DFT results

| crystal | space group | system | method | result | measured |
|---|---|---|---|---|---|
| antifluorite Li2Se | Fm-3m | -1% biaxial strain in the (111) plane | PBE0 | calculated band gap 4.85 eV | - |
| orthorhombic Nb1 S8 Ta1 V2 | No. 71 | - | PBEsol | atomic volume 18.3 A^3/atom | - |
| SrBe3O4 | P-62c | - | r²SCAN | high-frequency dielectric constant ε_∞ 2.98 | - |
| MgCuGa | Imma | - | r²SCAN | formation energy per atom -0.20 eV/atom | - |
| CsGaTe2 | I-4m2 | - | r²SCAN | atomic volume 36.9 A^3/atom | CsGaTe2 (C2/c): volume 38.40 Å³/atom (diffraction) |
| orthorhombic Ni1 Zn1 | No. 65 | - | r²SCAN | formation energy per atom -0.21 eV/atom | - |
| Hg2CdSTe2 | Imm2 | - | TASK | orientationally averaged effective hole mass (harmonic average) 0.126 m_0 | - |
| delta-gallium selenide | No. 186 | isolated sheet, 4 layers | HSE06@PBE | calculated min. direct gap 1.985 eV | GaSe (P63mc): band gap 3.5 eV (film, 1 layer, 77 K, scanning tunnelling spectroscopy) |